Simulation summary

We ran r²SCAN on InGa₂N₃ in Cmc2₁ and found that its volume is 12.6 Å³ per atom. In experiments on YAuGe (P63mc), the volume is 20.52 Å³/atom (diffraction). When YAuGe in P6₃mc is calculated with rev-vdW-DF2, the volume is 20.8 Å³ per atom. We ran r2SCAN+rVV10 on C₂₈H₂₂N₈O₆ in P-1 and found that its volume is 9.4 Å³ per atom. When KTl2PdF6 in P21/c is calculated with r²SCAN, the volume is 18.0 Å³ per atom. We ran HSE on In₄Bi in P-3m1 (+0.8% uniaxial strain along [1-100]) and found that its volume is 28.1 Å³ per atom. We ran r²SCAN on Sr₂LaZn₃ in Cmmm and found that its volume is 28.3 Å³ per atom. We ran SevenNet-l3i5 (machine-learned potential) on ZrTe₃Se in Ama2 and found that its volume is 31.2 Å³ per atom. We ran r²SCAN on BaTaF7 in P21/c and found that its volume is 16.8 Å³ per atom.